LuV2O6 (space group P-1, no. 2), temp. 300 K; r2SCAN+U; phonon frequency at 50% of cumulative κ_lat (grain size 100 nm): 69 1/cm; phonon frequency at 90% of cumulative κ_lat (grain size 100 nm): 338 1/cm
Ga2Al4As3Bi3 (space group P3m1, no. 156); PET-OMat-S (machine-learned potential); C44: 24.52 GPa; Poisson's ratio (Hill): 0.263; isotropic aggregate V_P: 3.868 km/s; polycrystalline shear wave velocity: 2.195 km/s; θ_D from elastic constants: 237.8 K
CuAl2Si2O7F2 (space group Pnma); r2SCAN; ΔH_f: -3.0 eV atom⁻¹
Ba2Mg2As2O (space group C2/m, no. 12); r2SCAN; electron DOS effective mass: 0.43 m_0; conduction band effective density of states N_c at room temperature: 7.2e+18 cm^-3; splitting between the lowest and second-lowest conduction bands: 1.16 eV; valence-band hole effective mass: 0.90 m_0; density of states effective mass of holes: 2.1 m_0; effective valence band density of states (300 K): 7.8e+19 cm^-3
AgIn3P2Te2 (space group P-4m2, no. 115), temp. 300 K; r2SCAN+rVV10; a-axis κ_ph within one 100 nm crystallite: 2.0 W/(m K); lattice thermal conductivity κ_L of an individual 100 nm crystallite along the b axis: 2.0 W/(m K); lattice contribution to the thermal conductivity along c within one grain of size 100 nm: 0.56 W/(m K)
diamond cubic Si; HSE06+D3; cell volume per atom: 20 Å3/atom; vs measured: volume = 20.02 Å³/atom (300 K, diffraction)
cubic ZnSe(100) on top of cubic CaS(100); r2SCAN+rVV10 with HSE06 band edges; band offset VBM(film) − VBM(substrate): 0.88 eV; band offset CBM(film) − CBM(substrate): -0.17 eV
LaPtSi (space group I4_1md, no. 109); r2SCAN; imaginary part of the dielectric constant due to interband transitions at 3 eV: 10; imaginary part of the dielectric constant due to interband transitions at 5 eV: 8.4
Ba2PtH4 (space group I4/mmm); mBEEF; ΔH_f: -0.7 eV atom⁻¹
NaIn3Cl4 (space group R3m, no. 160); G0W0@r2SCAN (with r2SCAN's spin-orbit coupling added); calculated E_g^dir (G0W0+SOC): 2.83 eV; calculated G₀W₀+SOC gap difference E_g(direct) − E_g(fundamental): 0.15 eV
Ba4ZrO6 (space group R-3c, no. 167), hole carriers; HSE06 with spin–orbit coupling; Seebeck coefficient (1e+18 cm⁻³ doping, 900 K): 754 μV K⁻¹; Seebeck coefficient (1e+19 cm⁻³ doping, 900 K): 556 μV K⁻¹; Seebeck coefficient (1e+20 cm⁻³ doping, 900 K): 360 μV K⁻¹; Seebeck coefficient (1e+21 cm⁻³ doping, 900 K): 180 μV K⁻¹
PbBPO5 (space group P3_121, no. 152); HSE06; calculated minimum direct band gap: 6.16 eV
beta-Si3N4 (space group P63/m); r2SCAN; theoretical density: 3.20 g cm⁻³; formation energy ΔE_cp relative to the most competing phases: -500 meV atom⁻¹; crystal binding energy relative to isolated atoms: 6.02 eV atom⁻¹; vs measured: density = 3.187 g/cm³ (β, theoretical density from lattice); Si3N4 (α, P31c): cohesive energy = 3993.2 kJ/mol
ordered Ba0.5Sr0.5ZnO2 (space group Pmn2_1, no. 31); HSE06; calculated E_g: 3.8 eV
LiBaPuS3 (space group P2_1/m, no. 11); r2SCAN+rVV10; ΔH_f: -2.1 eV atom⁻¹
Na2MnGeBr6 (space group R3, no. 146); r2SCAN+U+rVV10; average net Bader charge per Na atom: 0.87 e; average net Bader charge per Mn atom: 1.36 e; average net Bader charge per Ge atom: 1.03 e; average net Bader charge per Br atom: -0.69 e
AuCl (space group I41/amd), Se on Cl's site; DD-RSH-CAM; acceptor ionization energy (0/1-): 1.69 eV; E_CBM - E(0/1-): 1.34 eV
MgPd2Au (space group Fm-3m, no. 225); r2SCAN; unscreened Drude ħω_p: 5.43 eV; LSPR quality factor −ε′/ε″ (λ = 633 nm): 0.59; absorptance averaged over the solar spectrum in the opaque limit: 36 %; light transmittance τ_v of a 10 nm layer: 32 %; interband ε_2 averaged over 800–2500 nm: 33
ScSbO3 (space group R3m, no. 160); r2SCAN; Kurtz–Perry effective second-harmonic generation coefficient d_KP: 5.29 pm/V; d_max for E(2ω) ∥ E(ω): 6.96 pm/V; Miller's delta: 0.139 pm/V
Zn2TiF8 (space group C2/m, no. 12); r2SCAN; bulk modulus B_0: 78 GPa
CSe2 (space group P42/mnm), at 2 GPa; optB86b-vdW (remark: doubtful); direction-averaged hole mass m_h (harmonic mean): 0.636 m_0
SrPdIn4 (space group Cmcm); PET-OMat-S (machine-learned potential); G_H: 21.52 GPa; modulus of elasticity (Hill average): 56.25 GPa; Poisson's ratio (Hill): 0.307; isotropic aggregate V_P: 3.300 km/s; polycrystalline shear wave velocity: 1.741 km/s; θ_D from elastic constants: 197.0 K
Y5PtZn4 (space group P4/mmm, no. 123), (101)-oriented surface, 3.5 Å slab; PET-OMAD-S (machine-learned potential); surface energy σ: 1.3 J/m²
SrCaCd4Al4N8 (space group P1); DD-RSH-CAM; calculated direct band gap: 1.817 eV